Computed values

| Formula | Symmetry | Case | Method | Remark | Result | experiment |
|---|---|---|---|---|---|---|
| Ru₅MnSc₂Si₂ | P4/mbm | - | r2SCAN meta-GGA | - | Si 3p orbital occupancy per atom 2.7; DOS-weighted average of E − EF over occupied Si 3p states -4.23 eV | - |
| WMo7 | I4/mmm | - | GGA-PBEsol | - | electrical resistivity at 300 K 6.1 micro-ohm cm | - |
| AlTi₃B₄ | Pmmm | - | PET-OMAD-S (machine-learned potential) | - | G_Hill 165.8 GPa; Hill-averaged Young's modulus 382.9 GPa; Poisson's ratio νH in the Hill approximation 0.155; polycrystalline longitudinal sound velocity 9.600 km s⁻¹; polycrystalline transverse sound velocity 6.136 km s⁻¹; θD^el 929.3 K | - |
| C₈H₅KO₄ | Pca2₁ | - | r²SCAN+rVV10 | - | volume 10.9 A^3/atom | - |
| amorphous Ga2O3 | - | W on Ga's site | HSE06 hybrid DFT | this method missed its lab check; a learned potential made the glass | standard deviation over sites of the vertical charge transition level above the VBM, charge +2 to +3 0.45 eV; standard deviation over sites of the vertical charge transition level above the VBM, charge +1 to +2 0.17 eV; standard deviation over sites of the vertical charge transition level above the VBM, charge 0 to +1 0.55 eV; standard deviation over sites of the vertical charge transition level above the VBM, charge -1 to 0 0.47 eV | - |
| NpTl₂Br₂Cl₄ | C2/m | - | r²SCAN+U | - | Tl-site Vzz -3.68 ×10²¹ V/m²; asymmetry parameter of the electric field gradient at Tl 0.84; Br-site Vzz 7.12 ×10²¹ V/m²; asymmetry parameter of the electric field gradient at Br 0.08; magnitude of CQ(Br) 53.2 MHz; highest NQR transition frequency for Br 26.6 MHz | - |
| K₂B₂S₇ | C2/c | electron transport | r²SCAN + spin-orbit coupling | - | Seebeck coefficient S at T = 600 K and doping concentration 1e+18 cm⁻³ -701 μV K⁻¹; Seebeck coefficient S at T = 600 K and doping concentration 1e+19 cm⁻³ -503 μV K⁻¹; Seebeck coefficient S at T = 600 K and doping concentration 1e+20 cm⁻³ -305 μV K⁻¹; Seebeck coefficient S at T = 600 K and doping concentration 1e+21 cm⁻³ -111 μV K⁻¹ | - |
| PdNb₂Ta₈ | C2/m | - | r2SCAN meta-GGA | - | 46 component of the elastic stiffness tensor in Voigt notation 2.3 GPa | - |
| amorphous Al61Zr32Nb7 oxide | - | - | r²SCAN+rVV10 | a learned potential made the glass | mass per unit volume 4.22 g/cm^3 | - |
| SnSrSi₃O₉ | P-6c2 | Al_Si defect | r²SCAN with HSE06 band edges | further charges may be stable | number of unpaired electrons per defect of charge 0 1; number of unpaired electrons per defect of charge -1 0.00 | - |
| SrInAlGe2 | P3m1 | (11-20) surface, 6.5 Å film | HSE12s | doubtful: it includes the strain energy of another functional's geometry | surface formation energy 0.73 J/m^2 | - |
| a-Zr₆₃W₃₇ (at.%) | - | - | r2SCAN meta-GGA | a learned potential made the glass | density (d) 10.107 g/cm^3; average atomic coordination 12.503; average nearest-neighbor bond length 3.095 angstrom; energy of formation ΔEf 0.208 eV per atom | - |
| D03 GaFe₃ | - | P = 2 GPa | GGA-PBEsol | - | minimum optical phonon frequency ω_min at the Γ point (imaginary modes negative) 218.8 cm⁻¹ | - |
| ScYO₃ | Ibca | electron transport | HSE06 + spin-orbit coupling | - | Seebeck coefficient S at T = 600 K and doping concentration 1e+18 cm⁻³ -545 μV K⁻¹; Seebeck coefficient S at T = 600 K and doping concentration 1e+19 cm⁻³ -348 μV K⁻¹; Seebeck coefficient S at T = 600 K and doping concentration 1e+20 cm⁻³ -167 μV K⁻¹; Seebeck coefficient S at T = 600 K and doping concentration 1e+21 cm⁻³ -52 μV K⁻¹ | - |
| Ir₅RhW₂ | Amm2 | - | r2SCAN meta-GGA | - | shortest Ir–Ir bond length 2.70 angstrom; nearest-neighbour bond length d(Rh–Ir) 2.71 angstrom; nearest-neighbour bond length d(W–Ir) 2.71 angstrom; nearest-neighbour bond length d(W–Rh) 2.71 angstrom | - |
| MgTe | F-43m | uniaxially strained by +2.4% along [110] | LC-ωPBE | - | theoretical lowest direct band-gap energy E_dir 7.758 eV | unstrained MgTe (F-43m): band gap = 3.6 eV |
| In₂YCa₃ | Pmc2₁ | - | r2SCAN meta-GGA | - | compression modulus 36 GPa | - |
| Fe₃VHf₂ | R-3m | - | r2SCAN meta-GGA | metallic, and in good metals electrons carry most of the heat | B/G ratio 1.63; longitudinal sound velocity 4.77 km s⁻¹; transverse acoustic velocity 2.77 km s⁻¹; Debye-averaged speed of sound 3.07 km s⁻¹; Debye characteristic temperature 372 K; glass limit of κ_lat 0.95 W/m·K | - |
| Pt₃Y₂Ca | P4/mmm | - | r2SCAN meta-GGA | - | ħω_p (intraband, unscreened) 6.26 eV; lowest bulk plasmon energy 10.87 eV; localised surface plasmon Q factor (−ε1/ε2) for 633 nm light 0.66; opaque-surface solar absorptance α_sol 37 %; visible light transmission (VLT) through a 10 nm film 41 %; hyperbolic bandwidth 0.00 eV | - |
| CuCoSnSe4 | Imma | +1% biaxial strain in the (001) plane | GGA-PBEsol | - | density of states N(E) averaged over approximately EF ± 0.4 eV 0.391 states/eV per atom; elastic strain energy 1.418 meV/atom; average of the two in-plane principal stresses (tension taken as positive) 1.094 GPa | - |
| Mn2RhPt5 | Pbam | - | r2SCAN meta-GGA | - | total magnetic moment per atom 1.09 μB per atom | - |
| Al₈SbAs₇ | F-43m | Si_Al defect, 16e site at (0.13, 0.13, 0.13), most favorable growth conditions for the defect | r²SCAN with HSE06 band edges | - | E_f(q = +1, EF = E_VBM) -0.27 eV; E_f(q = 0, EF = E_VBM) 1.35 eV; E_f(q = -1, EF = E_VBM) 3.51 eV | - |
| MgNb2Se4 | C2/m | - | r2SCAN meta-GGA | - | incompressibility K 73.8 GPa | - |
| ZnLiNa₂Br₅ | Cmc2₁ | - | r²SCAN+rVV10 | - | electron density-of-states effective mass 0.38 m₀; 300 K effective density of conduction-band states NC 5.9e+18 per cm³; energy separation to the next conduction band 0.87 eV; hole mass 2.1 m₀; hole density-of-states effective mass 6.3 m₀; Nv at room temperature 3.9e+20 per cm³ | - |
| ZnCs₂I₄ | Pnma | - | r²SCAN+rVV10 | - | 44 component of the elastic stiffness tensor in Voigt notation 3.4 GPa; 55 component of the elastic stiffness tensor in Voigt notation 4.5 GPa; 66 component of the elastic stiffness tensor in Voigt notation 3.8 GPa | - |
| hexagonal InN (10-10)/cubic SrTiO₃ (100) heterojunction | - | - | r²SCAN+rVV10 with HSE06 band edges | - | valence band offset (film relative to the substrate) 0.694 eV; conduction band offset (film relative to the substrate) -1.96 eV | - |
| KPO₂NH(11-20) slab | R-3 | K-terminated, with O beneath | r2SCAN meta-GGA | - | surface formation energy 0.38 J/m^2 | - |
| Lu | R-3m | - | r2SCAN meta-GGA | - | highest spin moment in any atom-centred sphere 0.25 μ_B | - |
| RuScP | P-62m | - | r2SCAN meta-GGA | metallic, and in good metals electrons carry most of the heat | B/G ratio 1.70; longitudinal sound velocity 7.10 km s⁻¹; transverse acoustic velocity 4.08 km s⁻¹; Debye-averaged speed of sound 4.53 km s⁻¹; Debye characteristic temperature 548 K; glass limit of κ_lat 1.4 W/m·K | - |
| monoclinic HfO2 | P21/c | interstitial C | HSE06 hybrid DFT | further charges may be stable | charge-state transition level (+4/+2) referenced to the VBM 2.12 eV; charge-state transition level (+4/+2) under the CBM 3.60 eV; charge-state transition level (+2/+1) referenced to the VBM 3.51 eV; charge-state transition level (+2/+1) under the CBM 2.21 eV; charge-state transition level (+1/0) referenced to the VBM 3.62 eV; charge-state transition level (+1/0) under the CBM 2.09 eV | - |
| InPt₂Sc₂ | Immm | - | r2SCAN meta-GGA | - | 11 component of the elastic stiffness tensor in Voigt notation 233 GPa; 12 component of the elastic stiffness tensor in Voigt notation 105 GPa; 13 component of the elastic stiffness tensor in Voigt notation 83.1 GPa; 22 component of the elastic stiffness tensor in Voigt notation 272 GPa; 23 component of the elastic stiffness tensor in Voigt notation 70.3 GPa; 33 component of the elastic stiffness tensor in Voigt notation 170 GPa | - |
| cubic In₂O₃ | - | Sb_In defect, Wyckoff site 8a, x = 0, y = 0, z = 0 | HSE06 hybrid DFT | further charges may be stable | charge-state transition level (+2/+1) referenced to the VBM 2.50 eV; charge-state transition level (+2/+1) under the CBM 0.10 eV; charge-state transition level (+1/0) referenced to the VBM 2.57 eV; charge-state transition level (+1/0) under the CBM 0.03 eV | - |